Li4In7AlGe4Sb4 in R3m / r2SCAN+rVV10 / E_form -0.26 eV atom⁻¹
orthorhombic HfV2O6 in Pbcn / r2SCAN+U with independent particles and r2SCAN+U's gap, at long wavelengths / independent-particle birefringence Δn in the long-wavelength limit 0.325 / independent-particle refractive index in the long-wavelength limit 2.71
hexagonal FeIr3 in P63/mmc, in the WIr3 lattice / HISS / net spin moment 1.03 μB/atom
α-arsenic telluride / PBEsol+D3 (remark: doubtful) / average electron effective mass 0.12 m_e; vs measured: electron mass = 0.36 m_e (300 K)
tetragonal CaNiCuAs2 in I-4m2 / DFT (r2SCAN) / mean Ca Bader volume 13.4 Å³ / mean Ni Bader volume 14.0 Å³ / mean Cu Bader volume 13.3 Å³ / mean As Bader volume 21.8 Å³
cubic Cs2AgRhCl6 in Fm-3m / hybrid DFT (HSE06) / calculated energy gap 2.13 eV
pyrochlore Tl2Mn2O7 / r2SCAN+U / T_Curie 139 K / magnetic transition temperature (MFA) 211 K / θ_CW 211 K / magnon bandwidth 49 meV / stiffness constant D in the magnon dispersion E = Dq² 75 meV Å² / exchange stiffness 1.5 pJ/m; vs measured: Curie temperature = 123.2 K, Curie-Weiss temperature = 175 K
tetragonal ScAsTe in P4/nmm / DFT (r2SCAN) / rigidity modulus 34 GPa / Young's modulus E 87 GPa
monoclinic RbZn(HSeO3)2Cl in P2/c, vacancy on the H sublattice / r2SCAN with HSE06 band edges (remark: further charges may be stable) / zero-phonon energy for electron capture at a centre of charge 0 3.50 eV / relaxation energy for electron capture in charge state 0 1.15 eV / mean phonon energy ħω for electron capture at q = 0 77 meV / classical ΔE_b for nonradiative electron capture at charge 0 1.20 eV / luminescence peak if a centre of charge 0 captures an electron radiatively 2.35 eV / emission linewidth at 300 K for electron capture by the 0 charge state 0.74 eV
h-boron nitride in P63/mmc, complex formed by C on the B site and a vacancy on the B sublattice / hybrid DFT (HSE06) (remark: v_B can rearrange into a lower defect) / pair binding energy (energy cost of separating the pair) for C_B[+1] + V_B[−1] -> (C_B-V_B)[0] 1.66 eV / pair binding energy (energy cost of separating the pair) for C_B[0] + V_B[−1] -> (C_B-V_B)[−1] 2.68 eV / pair binding energy (energy cost of separating the pair) for C_B[0] + V_B[−2] -> (C_B-V_B)[−2] 2.55 eV
monoclinic RbAuBrCl2 in C2/m / r2SCAN+rVV10 / m_e* along c 0.14 m_e / b-axis electron effective mass 0.37 m_e
rhombohedral HfGe2Si3N8 in R-3m / DFT (r2SCAN) / volumetric mass density 6.368 g/cm3 / nearest-neighbor distance averaged over all atoms 1.899 Å / a-axis lattice constant 5.727 Å / cell length c 14.32 Å / mean distance between the hafnium site and the 6 closest atoms 2.092 Å
GeBi2Te4 in R-3m, -1.5% uniaxial strain along [0001] / GFN1-xTB (tight binding) / atomic volume 28.1 Å^3/atom; vs measured: unstrained GeBi2Te4 (R-3m): volume = 29.61 Å³/atom (diffraction)
RhPt3 in I4/mmm / DFT (r2SCAN) / incompressibility 253 GPa
monoclinic Mg3SeS2 in Cc / DFT (r2SCAN) / rigidity modulus 20.0 GPa / Young's modulus E 53.5 GPa / Poisson's ratio σ 0.34 / volumetric mass density 2.51 g/cm3 / bulk modulus B 56.2 GPa / A^U 1.3
monoclinic silver diphosphide in P21/c, at T = 300 K / DFT (r2SCAN) / κ_lat (a axis) 1.1 W/(m·K) / κ_L along b 1.1 W/(m·K) / lattice thermal conductivity κ_l in the c direction 1.6 W/(m·K); vs measured: thermal conductivity = 1.2 W/(m K) (polycrystal, 295 K, less the electrons' part, lattice part of the measured thermal conductivity)